Q: What does r2SCAN give for Fe2P2O7 in C2/m (remark: doubtful: the run may have ended in a false, metastable or unconverged electronic or spin state; without LO-TO splitting)?
A: The highest Γ-point phonon frequency is 1154 cm⁻¹.

Task: estimate the r2SCAN result for VWGe₄ in C2/m (remark: without LO-TO splitting).
Answer: highest Γ-point phonon frequency 274 cm⁻¹

Task: estimate the PET-OMat-S (machine-learned potential) result for Heusler NbRu₂Al (+1% biaxial strain in the (001) plane) (remark: without LO-TO splitting).
Answer: highest Γ-point phonon frequency 295 cm⁻¹

Task: estimate the r²SCAN+rVV10 result for galena (PbS) (remark: without LO-TO splitting).
Answer: highest Γ-point phonon frequency 62 cm⁻¹
When PbS (Fm-3m) is measured, the highest zone-centre phonon is 65 cm⁻¹ (at 300 K).

Task: estimate the r2SCAN result for NaBaAlS₃ in Pnma (remark: without LO-TO splitting).
Answer: highest Γ-point phonon frequency 517 cm⁻¹

Q: What does PBEsol give for Pd₃AuSn₆ in R3̄m (remark: without LO-TO splitting)?
A: The highest Γ-point phonon frequency is 179 cm⁻¹.

Task: estimate the PBEsol result for In₂Al₄N₃As₃ in P3m1 (remark: without LO-TO splitting).
Answer: highest Γ-point phonon frequency 674 cm⁻¹

Task: estimate the N12 result for RhPdZnAl in P4mm (at 3 GPa) (remark: without LO-TO splitting).
Answer: highest Γ-point phonon frequency 316 cm⁻¹

Q: What does MACE-MPA-0 (machine-learned potential) give for In₄Al₂NAs₅ in Pm (remark: without LO-TO splitting)?
A: The highest Γ-point phonon frequency is 449 cm⁻¹.

Task: estimate the PET-MAD-S 1.6+D3(BJ) (machine-learned potential) result for Cd₄SeSPo₂ in I4̄ (remark: without LO-TO splitting).
Answer: highest Γ-point phonon frequency 252 cm⁻¹

Q: What does r2SCAN give for SrAu₂In₅ in C2/m (remark: without LO-TO splitting)?
A: The highest Γ-point phonon frequency is 164 cm⁻¹.

Q: What does B3LYP give for MgBeGe₂P₄ in I4̄ (remark: without LO-TO splitting)?
A: The highest Γ-point phonon frequency is 507 cm⁻¹.

Task: estimate the PBEsol result for CsKBr2 in Fm-3m (on the lattice of RbKBr2) (remark: without LO-TO splitting).
Answer: highest Γ-point phonon frequency 94 cm⁻¹

Q: What does r2SCAN give for YSc₂N₃ in Immm (remark: without LO-TO splitting)?
A: The highest Γ-point phonon frequency is 557 cm⁻¹.

Task: estimate the PBEsol result for Hf2Co6B in Fm-3m (remark: without LO-TO splitting).
Answer: highest Γ-point phonon frequency 663 cm⁻¹

Task: estimate the PET-MAD-S 1.6 (machine-learned potential) result for K₂SnBr₄ in C2/m (remark: without LO-TO splitting).
Answer: highest Γ-point phonon frequency 138 cm⁻¹